DFT results

Task: estimate the r²SCAN+U result for AmFeSrKO6 (F-43m).
Answer: distance to the convex hull 45 meV per atom, ρ 6.49 g/cm^3 and formation enthalpy with spin-orbit coupling -2.405 eV atom⁻¹

Task: estimate the r2SCAN result for Ac2P3N7 (C2/c).
Answer: average QTAIM atomic volume of Ac 21.7 Å3, average QTAIM atomic volume of P 3.6 Å3 and average QTAIM atomic volume of N 14.6 Å3

Task: estimate the TPSS result for zinc-blende indium nitride.
Answer: V/N 16.0 Å³ per atom
Measurements on InN (P63mc) find a volume of 15.39 Å³/atom (diffraction).

Task: estimate the r²SCAN+rVV10 result for AgYCaTe2Se (Cmcm).
Answer: elastic stiffness C11 89.2 GPa, elastic stiffness C12 32.7 GPa, elastic stiffness C13 30.0 GPa, elastic stiffness C22 84.8 GPa, elastic stiffness C23 30.8 GPa and elastic stiffness C33 81.4 GPa

Q: What does r2SCAN give for Ir4Sc11 (Fm-3m)?
A: The partial DOS of Sc 3d states at EF per eV and Sc atom is 0.82 and the partial DOS of Ir 5d states at EF per eV and Ir atom is 0.095.

Q: What does r²SCAN+rVV10 give for MoCrS4 (P-6m2)?
A: The shortest Cr–S bond length is 2.32 Å and the shortest Mo–S bond length is 2.40 Å.

Task: estimate the r2SCAN result for SnCuPdSc (F-43m).
Answer: DOS at the Fermi level (SOC included) 0.35 per eV per atom

Q: What does HSE06 give for HfLu2SrO6 (R-3) (biaxial ε∥ = -1%, (0001) plane)?
A: The calculated Eg^dir is 5.928 eV, the hole effective mass (harmonic mean over directions) is 3.095 m₀, the E_strain is 3.143 meV per atom and the avg. in-plane stress (+ = tension) is -3.330 GPa.